{"formula": "Nb6MnRu5", "sg": "Immm", "xc": "DFT-r2SCAN", "free-carrier plasma frequency [eV]": 3.18, "Fermi-surface rms average of vF [×10⁵ m/s]": 2.83, "product of electrical resistivity ρ and carrier mean free path λ [×10⁻¹⁶ Ω m²]": 15.1, "plasma frequency along the direction where it is lowest [eV]": 2.39, "maximum Drude plasma frequency [eV]": 3.81, "ρλ product along the best axis [×10⁻¹⁶ Ω m²]": 10.7}
{"formula": "Al5Au2Sr", "sg": "Immm, No. 71", "xc": "PBEsol with spin–orbit coupling", "electron–phonon mass-enhancement parameter λ": 0.37, "percentage of the electron-phonon coupling constant λ from the three lowest branches [%]": 23, "superconducting transition temperature [K]": 0.13, "Tc^aniso [K]": 0.13, "Tc^McMillan [K]": 0.16, "Tc (Allen-Dynes) [K]": 0.16}
{"formula": "cubic ZnS(110) deposited on cubic GaP(110)", "xc": "r²SCAN+rVV10 with HSE06 band edges", "hole barrier from the film into the substrate [eV]": -1.09, "observed": "the interface of ZnS with GaP: valence band offset = 0.83 eV (GaP's edge is the higher)"}
{"formula": "hexagonal V2AlC(0001)/tetragonal Zr3GeO8(101) junction", "xc": "r²SCAN+rVV10", "d_min (film–substrate) [angstrom]": 1.97, "interface dipole barrier [eV]": 2.28}
{"formula": "gillespite-type BaCrO10Si4", "xc": "r²SCAN+U", "ab-plane effective electron mass [mₑ]": 0.70, "effective electron mass in the c direction [mₑ]": 0.65}
{"formula": "c-boron monophosphide", "xc": "HSE06+D3", "calculated Eg (direct) [eV]": 4.40, "density ρ [g/cm^3]": 3.08, "energy relative to competing phases [meV/atom]": -342, "observed": "density = 2.97 g/cm³ (cubic); BP (F-43m): smallest direct gap = 4.25 eV (film, photo- and electroreflectance)"}
{"formula": "CsK(OH)2", "sg": "P21", "xc": "DFT-HSE06", "calculated Eg (direct) [eV]": 5.47}
{"formula": "strontium indium oxide (SrIn2O4)", "sg": "Pnma, No. 62", "xc": "DFT-r2SCAN", "ΔEf [eV/atom]": -2.24}